Computed values

Formula, Space group, Case, Method, Remark, Result, experimental value
ordered GeTe0.875Se0.125, "R3m, #160", "tellurium-on-germanium antisite defect, on the 3a site, fractional coordinates 0, 0, 0.5", r²SCAN+rVV10 with HSE06 band edges, further charges may be stable, number of singly occupied orbitals in the +1 charge state 1; number of singly occupied orbitals in the -2 charge state 0.00, -
Ba9Nb2O(CN2)N8, "P-1, #2", -, DFT-HSE06, -, calculated bandgap energy 2.8 eV, -
Cu3Cr8SnS16, "R3m, #160", -, DFT-r2SCAN, -, plasma energy 0.79 eV; root-mean-square Fermi velocity 1.25 ×10⁵ m/s; product of resistivity and mean free path 110 ×10⁻¹⁶ Ω m²; minimum plasma frequency 0.40 eV; largest intraband plasma frequency 0.92 eV; ρ0λ along the best axis 81.2 ×10⁻¹⁶ Ω m², -
Dy2NiMnO6, "P21/c, #14", -, r²SCAN+U, -, r.m.s. amplitude of vibration of dysprosium parallel to the a axis at 298 K 0.066 Å; rms vibrational amplitude of Dy in the b direction at 298 K 0.060 Å; root-mean-square displacement of dysprosium along the c axis at 298 K 0.065 Å; r.m.s. amplitude of vibration of nickel parallel to the a axis at 298 K 0.061 Å; rms vibrational amplitude of Ni in the b direction at 298 K 0.061 Å; root-mean-square displacement of nickel along the c axis at 298 K 0.059 Å, -
V2MoGe, P42/mmc, -, DFT-r2SCAN, -, K0 218 GPa, -
Sr2Hf3S8, "C2/m, #12", -, r²SCAN+rVV10, -, shear modulus of elasticity 20.9 GPa; elastic modulus (E) 56.1 GPa; transverse contraction ratio 0.34; density 4.90 g/cc; bulk modulus B 57.8 GPa; universal anisotropy index A^U 1.9, -
delafossite LaCuO2, -, +2.4% (0001) biaxial strain, DFT-HSE06, without LO-TO splitting, highest optical phonon frequency at Γ 639 cm⁻¹, "unstrained LaCuO2 (3-layer polytype, R-3m): highest zone-centre phonon = 652 cm⁻¹ (powder, Raman)"
hexagonal titanium(10-10) deposited on rock-salt lithium iodide (100), -, -, r²SCAN+rVV10, -, shortest nearest-neighbour distance across the interface 2.88 Å; interface dipole 1.32 eV, -